Calculated properties

monoclinic SnY4PS2 (P2/m); DFT-r2SCAN; elastic constant (C46) 18.2 GPa
CaIn2Ge2 (P-3m1); DFT-r2SCAN; states at the Fermi level 0.089 per eV per atom
monoclinic Zn4Rh2Mg3 (C2/m); DFT-r2SCAN; interband ε2 (0.5 eV) 49; interband ε2 (0.75 eV) 45; interband ε2 (1 eV) 29; interband ε2 (1.25 eV) 23; interband ε2 (1.5 eV) 21; interband ε2 (2 eV) 17
cubic TaAg3Te4 (P-43m), conduction electrons; HSE06 with spin–orbit coupling; Seebeck coefficient at 900 K (doping 1e+18 per cm³) -735 μV/K; Seebeck coefficient at 900 K (doping 1e+19 per cm³) -537 μV/K; Seebeck coefficient at 900 K (doping 1e+20 per cm³) -339 μV/K; Seebeck coefficient at 900 K (doping 1e+21 per cm³) -144 μV/K
NaCl-type SnTe; r2SCAN+rVV10; shear modulus 32 GPa; Young's modulus 78 GPa; vs experimental value: shear modulus = 20.8 GPa (isotropic average of measured elastic constants), Young's modulus = 51.2 GPa (ultrasonic pulse echo)
Ca2PdIn3 (Pmm2); DFT-r2SCAN; mean Bader charge (Ca) 1.37 e; mean Bader charge (Pd) -1.10 e; mean Bader charge (In) -0.55 e
tetragonal FeMgGe (P4/nmm); DFT-r2SCAN; site moments (Fe) 2.69 μB; site moments (Ge) -0.08 μB
monoclinic RbH3Cu2S2O10 (C2/m), at the lattice parameters of KH3Cu2S2O10; DFT-HSE06; calculated band gap 3.9 eV
GaN, migration of the S(N)–Vac(N) pair, doubly positive; DFT-HSE06 (remark: The guest and the vacancy have formal charges of one sign, so they may repel, and be kept together only by the definition); migration barrier (within the (0 0 1) plane) 4.32 eV; top of the highest hop in which the guest moves 4.17 eV
tetragonal Pd3MgY2Ge4 (P-4m2); DFT-r2SCAN; unscreened plasma energy of free electrons 4.27 eV; least unscreened plasma energy over polarisations 3.37 eV; lowest plasmon 15.05 eV; plasmonic quality −ε1/ε2 at 633 nm 0.10; sunlight absorbed by an opaque piece 43 %; daylight through a 10 nm film 31 %
rhombohedral AuPdNi2Sc4 (R-3m); DFT-r2SCAN; states at the Fermi level 0.62 per eV per atom
V2Se3S (Pm); r2SCAN+rVV10; states at the Fermi level 0.37 per eV per atom